Experimentally, InP (F-43m) has a hole mobility of 200 cm²/(V s) (300 K, handbook's upper value for pure samples) and a hole mobility of 150 cm²/(V s) (295 K). Experimentally, InP (phase not stated) has a hole mobility of 150 cm²/(V s) (undoped, low field). PBEsol on HSE06 bands+SOC gives wurtzite InP (P6₃mc) a hole mobility in the ab plane at 300 K of 152.6 cm2/V·s, a μh along c at 300 K of 100.8 cm2/V·s, a mean mobility of holes parallel to the strained plane at 300 K of 126.7 cm2/V·s and a 300 K hole mobility in the direction normal to the strained plane of 152.6 cm2/V·s.

PBEsol on HSE06 bands+SOC predicts that alpha-AgGaO2 (R-3m) has a hole mobility in the ab plane at 300 K of 27.64 cm2/V·s, a μh along c at 300 K of 25.89 cm2/V·s, a mean mobility of holes parallel to the strained plane at 300 K of 27.64 cm2/V·s and a 300 K hole mobility in the direction normal to the strained plane of 25.89 cm2/V·s.